crystal, symmetry, system, method, result, measured
NaNCO, R3m, +1.2% biaxial strain in the (0001) plane, DFT (PBEsol), compression modulus 25 GPa, -
Cs3Y2PdSb3, Pmmn, -, r2SCAN+rVV10, theoretical bandgap 0.95 eV, -
NaMn2AsSe, I4mm, -, DFT (r2SCAN), theoretical minimum vertical gap between the valence and conduction bands 1.31 eV, -
YAuO2(SeO4), C2/m, -, r2SCAN+rVV10, magnetic moment 0.00 μB per atom, -
Cu, Fm-3m, at 3 GPa, SCAN, V/N 11.2 Å^3/atom, Cu (Fm-3m) at ambient pressure: volume = 11.58 Å³/atom (diffraction)
YPo, Fm-3m, -, DFT (r2SCAN), magnetic moment 0.00 μB per atom, -
Y3IrI3, P21/m, -, r2SCAN+rVV10, maximum plasma frequency over all directions 2.18 eV; difference between the maximum and minimum plasma frequencies 1.83 eV, -
MgGeSe3, R-3, -, DFT (LDA), V/N 21.6 Å^3/atom, -
rock-salt barium sulfide, Fm-3m, -0.5% biaxial strain parallel to (001), DFT (r2SCAN), ρ_calc 4.283 g/cm³; mean nearest-neighbour (NN) spacing 3.195 Å; d_min(Ba–first shell) 3.195 Å; first-shell Ba bond distance (max.) 3.217 Å; ε⊥ (normal to the (001) plane) 0.180 %, unstrained BaS (Fm-3m): density = 4.25 g/cm³ (given as specific gravity)
spinel cadmium orthosilicate, -, "temperature: 300, carriers: electrons, doping: 19", AMSET in r2SCAN with spin-orbit coupling, "n-type Seebeck coefficient S (10¹⁹ cm⁻³, 300 K, AMSET) -133 μV K⁻¹", -
Mg5CdAs, P4/mmm, -, r2SCAN+rVV10, theoretical bandgap 0.00 eV, -
Ti2SiGe, Pmmm, "-3% uniaxial strain along [001], other dimensions held", DFT (LDA), theoretical bandgap 0.00 eV, -
Be7TaO9F, P2221, -, DFT (r2SCAN), formation energy -3.02 eV atom⁻¹, -
rock-salt lithium hydride, -, under 20 GPa, DFT (PBEsol), modulus of rigidity (Hill average) 83.34 GPa; modulus of elasticity (Hill average) 194.9 GPa; elastic constant C11 238.2 GPa; elastic constant C12 28.12 GPa; elastic constant C44 71.36 GPa, "LiH (Fm-3m) at ambient pressure: shear modulus = 35.9 GPa (polycrystal, 298 K, 6Li isotope, ultrasound), Young's modulus = 77.6 GPa (powder, ultrasonic pulse-echo), C11 = 63.6 GPa (single crystal, ultrasonic sound velocity), C12 = 14.76 GPa (single crystal, 298 K, natural Li isotopes, adiabatic), C44 = 42.4 GPa (single crystal, ultrasonic sound velocity)"
B2AsSb, P-4m2, +1.2% biaxial strain parallel to (001), DFT (PBEsol), elastic constant C33 215.4 GPa; elastic constant C44 118.6 GPa; energy difference ΔE with respect to the unstrained lattice 3.438 meV per atom; mean in-plane stress σ∥ (positive = tensile) 2.891 GPa; VRH Poisson's ratio 0.153; longitudinal wave velocity of the polycrystalline aggregate 6.556 km/s, -
ZrNb3, Pm-3n, -, DFT (r2SCAN), V/N 19.5 Å^3/atom, -